Calculated properties

Compound	Symmetry	System	measured	Functional	Remark	Result
monoclinic As2Te5	C2/m	-	-	HSE06 + spin-orbit coupling	-	relaxation-time-normalized electrical conductivity of the undoped crystal at 300 K 5.0 ×10¹⁸ per Ω m s; relaxation-time-normalized electrical conductivity of the undoped crystal at 600 K 7.3 ×10¹⁸ per Ω m s; relaxation-time-normalized electrical conductivity of the undoped crystal at 900 K 11 ×10¹⁸ per Ω m s
hexagonal ordered RbAgSe0.5Te0.5	P-6m2	-2% isotropic strain within the (10-10) plane	-	r²SCAN	-	frequency of the lowest Γ-point optical mode (negative values denote imaginary frequencies) 41.23 1/cm
La2PtAuGa4Al8	I4/mmm	-	-	GGA-PBEsol	-	frequency of the lowest Γ-point optical mode (negative values denote imaginary frequencies) 72.63 1/cm
Cs2CuBr5	I4mm	-	-	r2SCAN+rVV10	-	atomic volume 35.5 Å^3/atom
NaFeF3	Pnma	-	ordered moment = 4.25 μB (for Fe, at 2 K, by neutron diffraction, on a powder)	r2SCAN+U	-	largest magnetic moment from the spin density integrated over an atomic sphere 3.44 Bohr magnetons; avg. spin splitting (VBM − 1 eV to VBM) 0.003 eV; mean spin-splitting energy over the first 1 eV of the unoccupied bands 0.003 eV; energy of the lowest competing magnetic order relative to the lowest altermagnetic order 3.7 meV per magnetic atom
trigonal Hg6S5Te	P3m1	-	-	PET-OMat-S (machine-learned potential)	-	atomic volume 28.5 Å^3/atom
orthorhombic barium tartrate	P212121	-	-	r2SCAN+rVV10	-	11 component of the elastic stiffness tensor in Voigt notation 93.8 GPa; 12 component of the elastic stiffness tensor in Voigt notation 39.4 GPa; 13 component of the elastic stiffness tensor in Voigt notation 33.0 GPa; 22 component of the elastic stiffness tensor in Voigt notation 65.2 GPa; 23 component of the elastic stiffness tensor in Voigt notation 30.7 GPa; 33 component of the elastic stiffness tensor in Voigt notation 49.5 GPa
stannite CuZn2GaSe4	-	-	-	a fit to the RPA's screening (on r2SCAN's bands)	-	screening wavenumber 1.21 Å⁻¹
SrScPt2Zn	I-4m2	-	-	r²SCAN	-	3d orbital population per Sc atom (occupied states) 1.9; EF-referenced center of mass of the occupied Sc 3d partial DOS -2.63 eV; 5d orbital population per Pt atom (occupied states) 9.2; EF-referenced center of mass of the occupied Pt 5d partial DOS -3.46 eV; 3d orbital population per Zn atom (occupied states) 10; EF-referenced center of mass of the occupied Zn 3d partial DOS -7.29 eV
triclinic MnMoO3(SeO3)·H2O	P-1	-	-	r2SCAN+U shifted to the HSE06 gap	-	RI at 589 nm (vibration direction 51° from a) 1.97; RI at 589 nm (vibration direction 42° from a) 2.13; 589 nm refractive index along an indicatrix axis inclined at 41° to b 2.21
tetragonal MgMn5O8	I-4m2	-	-	r2SCAN+U	-	E_f -2.20 eV/atom
Ba2CoIn	R3m	-	-	GGA-PBEsol	-	theoretical E_gap 0.00 eV
KCu2TcBr8	P-1	-	-	r2SCAN+U+rVV10	-	E_hull 45 meV atom⁻¹; mass per unit volume 4.40 g/cm^3
hexagonal HgZn2S3	P63mc	-	-	Stillinger-Weber (force field)	without LO-TO splitting	maximum zone-center phonon frequency (no LO-TO splitting) 456 1/cm
P-4m2 AlInAs2(100) [zincblende (110)] on P-4m2 AlGaAs2(112) [zincblende (110)], fit 4	-	-	-	r2SCAN+rVV10 with HSE06 band edges	not checked against measurements	valence band offset Ev(film) − Ev(substrate) 0.14 eV; conduction band offset Ec(film) − Ec(substrate) -0.21 eV
tetragonal Ta3Ru2Rh	P4/mmm	-	-	r²SCAN	-	11 component of the elastic stiffness tensor in Voigt notation 402 GPa; 12 component of the elastic stiffness tensor in Voigt notation 185 GPa; 13 component of the elastic stiffness tensor in Voigt notation 191 GPa; 33 component of the elastic stiffness tensor in Voigt notation 403 GPa; 44 component of the elastic stiffness tensor in Voigt notation 77.7 GPa; 66 component of the elastic stiffness tensor in Voigt notation 66.1 GPa
tetragonal YAg8Al4 (100) surface	I4/mmm	-	-	r²SCAN	-	surface energy 1.15 J/m²
monoclinic KBiGeS3	P21/m	-	-	r2SCAN+rVV10	-	atomic volume 27.3 Å^3/atom
Ag2MgGeO4	I-4	-	-	r2SCAN, of the electrons alone, at long wavelengths	-	optical birefringence 0.048; real part of the refractive index 2.032
GdB6O9(OH)3	R3c	-	-	r²SCAN	-	magnetic moment at the Gd site 6.90 Bohr magnetons
triclinic C14H11IN2S	P-1	-	-	HSE	-	theoretical E_gap 3.37 eV
tetragonal MgZr2TiN	P4/mmm	-	-	r²SCAN	-	wavelength of the reflectance dip 570 nm; reflectance at the local minimum of the reflection spectrum 48 %
AgCuSnF6	P-31c	-	-	r²SCAN	-	magnetization M 0.01 μ_B/atom
Fr2PoBr4Cl2	I4/mmm	-	-	r2SCAN+rVV10 shifted to the HSE06 gap	-	refractive index for 589 nm light polarised normal to the c axis 2.22; c-axis refractive index at 589 nm 2.05
tetragonal CePt2Sn2	P4/nmm	-	-	r²SCAN	-	plasma frequency ωp 4.33 eV; RMS Fermi velocity 5.32 ×10⁵ m/s; lowest free-carrier plasma energy 3.13 eV; maximum plasma frequency 4.82 eV
I4/mmm indium(110) deposited on P-6m2 indium monoselenide (0001)	-	-	-	r2SCAN+rVV10	-	shortest distance across the interface 3.39 Å; interface dipole (ID) -0.245 eV
rhombohedral RbNdS2	R-3m	-	-	r2SCAN+rVV10	-	elastic shear modulus 27.4 GPa; elastic modulus 68.3 GPa; ν 0.25; mass per unit volume 4.20 g/cm^3; bulk modulus 44.9 GPa; universal elastic anisotropy (AU) 0.62
Mo5N6	P63/mcm	(11-23) surface	-	r²SCAN	-	work function Φ 4.06 eV
rhombohedral CaSn(SO4)3	R3c	-	-	r²SCAN	-	rate of change of the band gap with pressure 208 meV/GPa; theoretical slope of Eg versus the natural logarithm of volume -13.0 eV; theoretical dE_g^dir/d ln V -13.0 eV; bulk modulus 62.2 GPa
tetragonal Y2Rh3IrGa4	P-4m2	-	-	r²SCAN	-	average Bader volume of Y 15.6 Å3; average Bader volume of Rh 22.0 Å3; average Bader volume of Ir 22.5 Å3; average Bader volume of Ga 14.6 Å3
In0.875Ga0.125P0.6875Sb0.3125/In0.5625Ga0.4375As0.75Sb0.25 (substrate: GaSb(001))	-	-	-	HSE06 + spin-orbit coupling	-	valence band offset Ev(first layer) − Ev(second layer) -0.068 eV; theoretical bandgap of the second layer 0.178 eV
Ag2(SH)Cl	P4mm	-	-	r2SCAN+rVV10	-	EFG tensor eigenvalue Vzz for Ag -11.0 ×10²¹ V/m²; asymmetry parameter η of the Ag EFG tensor 0.89; EFG tensor eigenvalue Vzz for H 2.24 ×10²¹ V/m²; asymmetry parameter η of the H EFG tensor 0.00; magnitude of e²qQ/h at the H site 0.155 MHz; highest zero-field quadrupole resonance frequency of the H nuclei 0.116 MHz